Computed values

At the r²SCAN level, intermetallic SrPdGa4 (No. 63) shows a shear modulus of 35.7 GPa, a Young's modulus of 90.7 GPa, a Poisson ratio of 0.27, a density of 6.67 g/cm³, a hydrostatic bulk modulus of 65.1 GPa and a universal anisotropy index of 0.33. According to r²SCAN, intermetallic HoPd2Sn (No. 225) has a shear modulus of 26.7 GPa, a Young's modulus of 74.7 GPa, a Poisson ratio of 0.40, a density of 10.9 g/cm³, a hydrostatic bulk modulus of 123 GPa and a universal anisotropy index of 0.05. According to r²SCAN+U, FeBO3 (No. 62) has a shear modulus of 90.8 GPa, a Young's modulus of 234 GPa, a Poisson ratio of 0.29, a density of 4.10 g/cm³, a hydrostatic bulk modulus of 183 GPa and a universal anisotropy index of 0.33. In experiments on FeBO3 (R-3c), the bulk modulus is 188 GPa (synchrotron powder XRD in a diamond anvil cell at room temperature). In experiments on FeBO3 (trigonal, R-3c), the shear modulus is 115.1 GPa (298 K, Hill average from measured single-crystal stiffnesses, Brillouin scattering), the Poisson's ratio is 0.28 (298 K, Hill average of single-crystal stiffnesses, Brillouin scattering) and the density is 4.28 g/cm³ (298 K, X-ray density). At the GGA-PBEsol level, MgMo2CN2 (No. 194) shows a shear modulus of 206 GPa and a Young's modulus of 500 GPa. At the r²SCAN level, Co2GeSi (P21) shows a shear modulus of 106 GPa, a Young's modulus of 273 GPa, a Poisson ratio of 0.28, a density of 8.06 g/cm³, a hydrostatic bulk modulus of 209 GPa and a universal anisotropy index of 0.04.